Computed values

Calculations on LiAlSe2 in I-42d with GGA-PBEsol yield a unit cell dimension a of 5.855 Å, a c-axis lattice parameter of 10.70 Å, a D_calc of 3.473 g/cm^3, a mean NN distance of 2.432 Å and an average distance between Li and its 4 nearest neighbours of 2.536 Å. In the lab, C2H4N4 (P21/c) shows a = 3.787, b = 12.409, c = 9.118 Å (single crystal, 200 K, single-crystal X-ray diffraction, on the paper's own axes). With r2SCAN+D3(BJ), we obtain for C2H4N4 in P21/c (at 1.5 GPa) (remark: doubtful) a unit cell dimension a of 3.488 Å.